non-SCC DFTB (tight binding) run on C (space group Fd-3m), -3% uniaxial strain along [001], other dimensions held finished: lowest optical phonon at the zone centre (negative if imaginary) = 1426 cm⁻¹
DFT (PBEsol) run on AlB2-type NbB2 (space group P6/mmm, hexagonal) finished: bulk modulus = 303 GPa
DFT (PBEsol) run on strontium cadmium phosphide (SrCd2P2) (space group P-3m1, trigonal) finished: density = 5.354 g/cm³, mean distance to the nearest neighbour = 2.714 Å, lattice constant a = 4.317 Å, lattice constant c = 7.194 Å, mean distance from the Sr site to its 6 nearest neighbours = 3.083 Å; vs expt.: a = 4.338 Å (powder, Guinier X-ray diffraction)
SevenNet-0 (machine-learned potential) run on KLaCd2O4 (space group P4/mmm) finished: lowest optical phonon at the zone centre (negative if imaginary) = -97.74 cm⁻¹
DFT (PBEsol) run on hexagonal close-packed Zn, +1.5% equibiaxial strain in (11-20) (remark: doubtful) finished: energy relative to the unstrained cell = 3.513 meV/atom
r2SCAN+rVV10 run on sodium indium telluride (NaInTe2) (space group I4/mcm, tetragonal) finished: density = 5.28 g/cm³, energy above competing phases = -18 meV/atom, cohesive energy = 2.91 eV/atom
VASP (PBEsol with hybrid band edges) run on 4H-SiC, doped with 10^18.1 cm⁻³ Al and 10^19.8 cm⁻³ Ge, grown at 1750 °C with anion share 1 (remark: in holes, at the solubility limit) finished: log10 of the doping limit per cm³ = 17.39
r2SCAN+rVV10 run on Ta3PoI5 (space group P-1, triclinic) finished: density = 7.87 g/cm³, energy above competing phases = 59 meV/atom, cohesive energy = 4.26 eV/atom
PW91 run on MgZnSe2 (space group R-3m) finished: volume = 20.2 Å³/atom
PET-OMAD-S (machine-learned potential) run on LuZnSn intermetallic (space group F-43m, cubic) finished: lowest optical phonon at the zone centre (negative if imaginary) = 126.5 cm⁻¹
r2SCAN meta-GGA run on beta-VO5P finished: density = 3.27 g/cm³, energy above competing phases = 15 meV/atom, cohesive energy = 5.60 eV/atom
r2SCAN meta-GGA run on MnNa2H2O (space group Cc, monoclinic) finished: energy above competing phases = 22 meV/atom
r2SCAN meta-GGA run on Mg3CuIn2 intermetallic (space group P4/mmm, tetragonal) finished: volume = 20.2 Å³/atom
CHGNet 0.3.0 (machine-learned potential) run on thortveitite-type In2Si2O7, under biaxial strain of +2% in the (001) plane, other dimensions fixed finished: energy relative to the unstrained cell = 8.791 meV/atom, mean in-plane stress, positive in tension = 5.378 GPa
HSE06@PBE run on ordered GaP0.4As0.6 (space group Imm2, orthorhombic) finished: computed band gap = 1.80 eV; vs expt.: GaP0.4As0.6 (alloy, F-43m): band gap = 1.91 eV (300 K)
r2SCAN+rVV10, at 300 K with vibrations run on ordered Cs0.5Li0.5Cl (space group P4/nmm, tetragonal) finished: volume at 300 K with vibrations by r2SCAN = 28.72 Å³ per atom
r2SCAN meta-GGA run on strontium niobium vanadium oxide (SrNb2V2O11) (space group Cm, monoclinic) finished: energy of formation = -2.87 eV/atom
r2SCAN+rVV10 run on strontium calcium indium nitride (SrCaInN) (space group Cmcm, orthorhombic) finished: energy of formation = -0.80 eV/atom
r2SCAN meta-GGA run on cesium vanadium iodide (CsVI3) (space group P63/mmc, hexagonal) finished: density = 4.68 g/cm³, energy above competing phases = -34 meV/atom, cohesive energy = 3.09 eV/atom
r2SCAN meta-GGA run on potarite (HgPd) (space group P4/mmm, tetragonal) finished: net moment = 0.00 μB/atom
PBE+D3(BJ) run on BiSb3Te6 (space group Cm), sheet, 1 layer finished: cleavage energy = 0.46 J/m2
r2SCAN meta-GGA run on cadmium indium iridium sulfide (CdInIrS4) (space group Imma, orthorhombic) finished: net moment = 0.00 μB/atom
r2SCAN+rVV10 run on K3Ni4O8 (space group R-3m) (remark: the magnetic order is undecided) finished: net moment = 0.20 μB/atom
r2SCAN meta-GGA run on Bi2O2(SeO3) (space group Cmc21) finished: energy above competing phases = 26 meV/atom